Simulation summary

* zinc(II) selenide [Pmmn]: r2SCAN mean atomic volume 24.6 Å^3/atom; vs lab value: ZnSe (F-43m): volume 22.76 Å³/atom (diffraction)
* SrAu2ZnSn [C2]: PBEsol mean atomic volume 22.7 Å^3/atom
* ZnPSeS2 [C2/m]: PET-OMAD-S+D3(BJ) (machine-learned potential) (remark: without LO-TO splitting) highest phonon wavenumber at q = 0 (without LO–TO splitting) 560 cm^-1
* Mn5Si [C2/m]: r2SCAN local magnetic moment on Si -0.09 μ_B
* Mo4SSe6Te [Pm], neutral Mo vacancy (site 4 of 4), 24-atom cell: PBEsol+DMFT long-time d-shell moment in the paramagnet (maximum over sites) 0.137 μ_B, maximum short-time (τ = 0) d-shell moment 1.778 μ_B
* Pd4In [Imma]: r2SCAN D_calc 11.23 g cm⁻³, average distance from each atom to its closest neighbor 2.666 Å, cell length a 4.332 Å, b 5.454 Å, c-axis lattice parameter 13.53 Å, avg. 1NN shell distance (Pd site) 2.831 Å
* Ra3YbNb2O9 [P-3m1]: r2SCAN mean atomic volume 15.1 Å^3/atom
* KGaO2 [P63/mmc]: SevenNet-l3i5 (machine-learned potential) bulk modulus B_0 103 GPa